Calculated properties

[PET-OMAD-S (machine-learned potential)] wurtzite CdSe (space group P63mc), -0.8% biaxial strain in the (11-20) plane: V/N = 28.0 Å³ per atom; vs measured: unstrained CdSe (P63mc): volume = 28.05 Å³/atom (diffraction)
[r2SCAN+rVV10] Cs2HfS3 (space group No. 63): V/N = 32.8 Å³ per atom
[optPBE-vdW] W2VSi2Ge (space group No. 65): V/N = 14.8 Å³ per atom
[DFT (LDA)] beta-uranium disilicide: V/N = 17.0 Å³ per atom; vs measured: volume = 20.08 Å³/atom (diffraction)